Computed values

Formula	Symmetry	System	Theory	Remark	Result	experiment
Ba3In3Ga8	Immm, no. 71	-	DFT-r2SCAN	-	L* value 82; CIELAB a* 2; CIELAB yellow-blue coordinate b* -2; C* (CIELAB color) 3	-
Cd3HgS2Te2	P3m1, no. 156	+1% uniaxial strain along [0001]	AM05	-	calculated band gap Eg 0.00 eV	-
Ba2SrGe2	P4/mbm	-	DFT-r2SCAN	-	DOS at EF 0.95 per eV per atom	-
CsKPbO3	Cmcm, no. 63	-	DFT-r2SCAN	-	mean Bader charge on cesium atoms 0.85 e; mean Bader charge on potassium atoms 0.84 e; mean Bader charge on lead atoms 1.94 e; mean Bader charge on oxygen atoms -1.21 e	-
Pr2Fe2O3Se2	I4/mmm, no. 139	-	SOGGA	doubtful: it includes the strain energy of another functional's geometry	ΔEf -1.89 eV/atom	-
Mg14NiSn	Amm2, no. 38	neutral vacancy on the Mg sublattice (V_Mg) (site 4 of 7), 32-atom cell, from the pure elements	PET-OMat-S (machine-learned potential)	-	E_form 0.80 eV	-
CdMn7O12	Im-3, no. 204	-	r2SCAN+U	-	ΔEf -1.91 eV/atom	-
SrSnO3(001) (Pnma)/BaZnF4(010) (Cmc21) junction	-	-	r2SCAN+rVV10 with HSE06 band edges	-	VBO (SrSnO3 − BaZnF4) 1.72 eV; CBO (SrSnO3 − BaZnF4) -1.87 eV	-
In3AlAs2SbP	Cm, no. 8	-	DFT-r2SCAN	-	mh* (harmonic average over directions) 0.136 m_0; Γ-point frequency of the computational cell's topmost phonon branch 361.8 cm⁻¹; mixing enthalpy with respect to Cmm2 In3AlAs2Sb2 and Cmm2 In3AlAs2P2 16.36 meV atom⁻¹	-
La3Mg2Ge4	C2/m, no. 12	-	DFT-r2SCAN	-	46 component of the elastic stiffness tensor in Voigt notation 2.0 GPa	-
Sr2CdO3	Immm, no. 71	-	DFT-PBEsol	-	lowest optical phonon frequency at Γ (imaginary shown as negative) 70.48 cm⁻¹; direction-averaged optical dielectric constant 4.651; n∞ (orientational average) 2.157	-
HfMn6Si6	P6/mmm	-	DFT-r2SCAN	-	mean Bader basin volume V_Bader of Hf 13.0 Å3; mean Bader basin volume V_Bader of Mn 10.9 Å3; mean Bader basin volume V_Bader of Si 14.8 Å3	-
KMg(NH)(NH2)	Pnma, no. 62	hole-type charge carriers	HSE06 + SOC	-	Seebeck coefficient S at T = 600 K and doping concentration 1e+18 cm⁻³ 724 uV/K; Seebeck coefficient S at T = 600 K and doping concentration 1e+19 cm⁻³ 526 uV/K; Seebeck coefficient S at T = 600 K and doping concentration 1e+20 cm⁻³ 326 uV/K; Seebeck coefficient S at T = 600 K and doping concentration 1e+21 cm⁻³ 116 uV/K	-
Sr6AgZn	I4/mmm, no. 139	-	DFT-r2SCAN	-	11 component of the elastic stiffness tensor in Voigt notation 28.0 GPa; 12 component of the elastic stiffness tensor in Voigt notation 14.7 GPa; 13 component of the elastic stiffness tensor in Voigt notation 10.4 GPa; 33 component of the elastic stiffness tensor in Voigt notation 31.3 GPa; 44 component of the elastic stiffness tensor in Voigt notation 11.2 GPa; 66 component of the elastic stiffness tensor in Voigt notation 16.9 GPa	-
Zr3CoIn	C2/m	-	DFT-r2SCAN	-	d ln μ/d ln V of the magnetic moment μ 2.98; bulk modulus 99.1 GPa	-
ScMg3	P63/mmc, no. 194	-	DFT-r2SCAN	-	EFG tensor eigenvalue Vzz for Sc 1.03 ×10²¹ V/m²; ηQ(Sc) 0.03; Sc quadrupolar coupling magnitude 5.49 MHz; highest-frequency Sc NQR line 1.18 MHz; EFG tensor eigenvalue Vzz for Mg 0.67 ×10²¹ V/m²; ηQ(Mg) 0.70	-
CsNb(PO4)2	C2/m, no. 12	-	DFT-r2SCAN	-	phonon frequency ω of the mode with the highest Raman intensity 1281 cm⁻¹; area percentage of the strongest Raman peak 27; Raman efficiency dS/dΩ of the most intense line 190 ×10⁻⁹ per cm per sr; total Raman scattering efficiency 700 ×10⁻⁹ per cm per sr; average electronic dielectric constant 2.98	-
cubic ZnSe	-	temperature: 300	Boltzmann equation in the hybrid HSE06	-	HSE06-BTE ⟨κl⟩ at 300 K 19.20 W/mK; lowest directional lattice thermal conductivity at 300 K from the Boltzmann transport equation with HSE06 19.20 W/mK; κL,max/κL,min at 300 K (HSE06, BTE) 1.00; HSE06-BTE average phonon linewidth normalized by frequency at 300 K 0.92 %; relative coherence contribution to the lattice thermal conductivity at 300 K (BTE, HSE06) 0.90 %	thermal conductivity = 19 W/(m K) (sphalerite)
Li2AlBS4	I-4, no. 82	Si incorporated on the B sublattice (Si_B), 1 in 8	DFT-PBEsol	doubtful: the moment doesn't fit the electron count, so bands are partly filled on this k-mesh	total spin magnetic moment of the cell 0.750 μ_B; largest single-site spin moment (m_max) 0.144 μ_B	-
Ba3Pd2Sn3	Cmcm, no. 63	-	DFT-r2SCAN	-	mean Bader basin volume V_Bader of Ba 30.1 Å3; mean Bader basin volume V_Bader of Pd 27.1 Å3; mean Bader basin volume V_Bader of Sn 35.2 Å3	-
crystalline Nb3AlN4 deposited on Al2O3	-	-	r2SCAN with HSE06 band edges	a learned potential made the glass; doubtful	p-type Schottky barrier 4.019 eV	-
YNbO4	I41/amd, no. 141	-	DFT-r2SCAN	-	maximum phonon wavenumber 911 cm⁻¹; ⟨ωph⟩ 351 cm⁻¹; TD derived from the average phonon frequency 673 K; largest phonon DOS gap 264 cm⁻¹; phonon zero-point energy EZP 65.2 meV atom⁻¹; gravimetric heat capacity at constant volume (298 K) 0.470 J/(g K)	-
TiCrC	P-62m	-	DFT-r2SCAN	-	modulus of rigidity 190 GPa; Young's modulus of elasticity 457 GPa; negative ratio of transverse to axial strain 0.20; mass per unit volume 6.09 g/cm3; bulk modulus 254 GPa; A^U 0.01	-
Al2SiS	I-42d, no. 122	+1% uniaxial strain along [100]	DFT-PBEsol	-	lowest optical phonon frequency at Γ (imaginary shown as negative) 108.9 cm⁻¹; direction-averaged lattice contribution to the thermal conductivity at 300 K 20.70 W/mK; κL perpendicular to c at 300 K 21.25 W/mK; κL,c(300 K) 19.62 W/mK; orientation-averaged phonon thermal conductivity at 300 K for isotopically pure material 20.84 W/mK	-
CsAuCl3(001) (I4/mmm)/LiCl(100) (Fm-3m) interface, lattice match 2	-	-	r2SCAN+rVV10	-	separation work 0.184 J/m²; shortest interatomic distance across the interface 2.50 angstrom; interface dipole Δ -0.630 eV	-
Ca2Ir4GeP3	P-4m2	-	DFT-r2SCAN	-	Fermi-level density of states g(EF) in the presence of SOC 0.31 per eV per atom	-
AgAuSe	Cmcm, no. 63	-	r2SCAN shifted to the HSE06 gap	-	calculated optical absorption onset relative to Eg 0.06 eV; lowest photon energy with direct absorption coefficient α_dir ≥ 10 μm⁻¹ 2.61 eV; optical absorption coefficient for vertical transitions at a wavelength of 589 nm 1.2 per μm; ideal solar cell efficiency for a 0.5 μm thick absorber with direct absorption only 22.7 %	-
GeF2	P212121, no. 19	Pb incorporated on the Ge sublattice (Pb_Ge), 1 in 8	r2SCAN+rVV10	-	length of lattice vector a 4.495 angstrom; b-axis lattice constant 5.180 angstrom; lattice constant c 7.948 angstrom; average bond length at the dopant site (2 nearest neighbors) 2.407 angstrom; change in cell volume per atom 1.056 %	-
cristobalite-type AlPO4	I-4, no. 82	-2% biaxial strain in the (001) plane	DFT-HSE06	-	volume per atom 15.5 A^3/atom	unstrained AlPO4 (P3121): volume = 12.86 Å³/atom (diffraction)
Li2SrCoO4	I-42m	-	r2SCAN+U shifted to the HSE06 gap	-	long-wavelength index of refraction 2.02; electronic dielectric constant 4.07; 589 nm refractive index 2.14; double refraction at long wavelengths 0.015; optical birefringence at 589 nm 0.015; νd 9.6	-
Ta35WN18	Cm	-	DFT-r2SCAN	-	volume per atom 13.2 A^3/atom	-
ZnMn2F6	Pnnm, no. 58	-	r2SCAN + SOC	-	magnetic anisotropy constant K 0.011 MJ/m³	-